First-principles data

With GGA-PBE, we obtain for ordered Sn0.375Si0.625 in P-43m a mean atomic volume of 25.8 Å3/atom.
With r²SCAN, we obtain for Co2P (dicobalt phosphide) in Fm-3m a minimum optical phonon frequency ω_min at the Γ point (imaginary modes negative) of 312.5 cm^-1, an electron-phonon coupling strength λ of 0.164 and an electronic MFP λe (T = 300 K) of 18.13 nm.
In experiments on unstrained InP (F-43m), the volume is 25.03 Å³/atom (diffraction). Calculations on zinc-blende InP in F-43m (-1.5% biaxial strain in the (001) plane) with RPBE yield a mean atomic volume of 26.7 Å3/atom.
With r2SCAN, on the structure from HSE06, we obtain for monoclinic ScOF in P21/c an ε∞ (r2SCAN) of 3.50.
With DFT-LDA, we obtain for the (110) face of gupeiite (triiron silicide) (4.0 Å slab) a magnetic moment per atom of 1.82 Bohr magnetons per atom.
Calculations on trirutile Cr2MoO6 with r2SCAN+U yield a computed Eg of 1.14 eV.
Calculations on BiSeI (bismuth selenoiodide) in P3m1 with r2SCAN+rVV10 yield an exfoliation energy per unit area of 15.1 meV/Å^2.
Calculations on LiGeI3 in Cm with r2SCAN+D4 yield a formation energy from the elements of -0.67 eV per atom.
With HSE, we obtain for CrB2O3F2 in Cmc21 a computed minimum direct energy gap of 4.37 eV.
Calculations on Ni2GaAl2(11-20) in P3m1 (8.0 Å slab) with GGA-PBEsol (remark: doubtful) yield a DOS within ~0.2 eV of EF of 0.470 states/eV per atom.
Calculations on CsTl2MnS4 in Amm2 with GGA-PBE yield a density of 4.81 g/cm^3, a cohesive energy Ec of 3.19 eV per atom and a density of states at the Fermi level of 0.07 per eV per atom.
With GGA-PBEsol, we obtain for NbMo2 in Fmmm a computed Eg of 0.00 eV.
With r²SCAN, we obtain for VOs8 in I4/mmm a density of 20.72 g/cm^3, an E_hull (compound itself excluded from the hull) of 141 meV atom⁻¹, a cohesive energy Ec of 7.67 eV per atom and a density of states at the Fermi level of 0.88 per eV per atom.
Experiment gives unstrained Ag (Fm-3m) a plasma energy of 9.12 eV (Drude model), a plasma energy of 9 eV (approximate, Drude plasma energy) and a plasma energy of 9.1 eV (Drude, interband term separate). Calculations on Ag in Fm-3m (-1% biaxial strain in the (001) plane) with WC yield a DOS within ~0.2 eV of EF of 0.258 states/eV per atom, a mean magnitude of the group velocity on the Fermi surface of 14.49 10⁵ m/s, an intraband plasma frequency ωp (isotropic average) of 9.288 eV, an ab-plane unscreened plasma frequency of 9.289 eV, an intraband plasma frequency ωp (E ∥ c) of 9.285 eV and a direction-averaged ρλ of 8.437 10⁻¹⁶ Ω m².
With GGA-PBEsol, we obtain for Zn2SeTe in P3m1 (under +3% of biaxial strain in the (0001) plane) a lattice parameter along the a axis of 4.250 Å and a unit-cell parameter c of 6.670 Å.
With r2SCAN+rVV10, we obtain for Sr2N in P-3m1 a mean atomic volume of 29.4 Å3/atom.
With GGA-PBEsol, we obtain for CaIrIn5 in P4/mmm an ωln of 9.2 meV and a λ⟨ω²⟩ of 52 meV².
With r²SCAN, we obtain for Rb2LiAlF6 in P63mc a formation energy from the elements of -3.46 eV per atom.
Calculations on ordered Sn0.2Ge0.8Te in P21/m with r2SCAN+rVV10 yield a formation energy from the elements of -0.06 eV per atom.
Calculations on ordered Cd0.2Mg0.8Se0.2Te0.8 in R-3m with GGA-PBEsol yield a DOS within ~0.4 eV of EF of 0.137 states/eV per atom.
Measurements on Cu2CoSnSe4 (I-42m) find a volume of 22.72 Å³/atom (diffraction). With GGA-PBE, we obtain for Cu2CoSnSe4 (copper cobalt tin selenide) in I-42m a mean atomic volume of 23.1 Å3/atom.
With GGA-PBEsol, we obtain for Cu4AsTe3 in Fmm2 a density of 7.19 g/cm^3 and a density of states at the Fermi level of 0.42 per eV per atom.
Experimentally, GeO2 (P42/mnm) has a static permittivity of 14.5 (single crystal, in the basal plane, infrared reflectance). Calculations on tetragonal germanium oxide with GGA-PBEsol yield a static relative permittivity of 13.9.
In the lab, YOF (R-3m) shows a band gap of 7.2 eV (powder). With HSE06+D3, we obtain for rhombohedral yttrium oxyfluoride a computed Eg of 6.69 eV.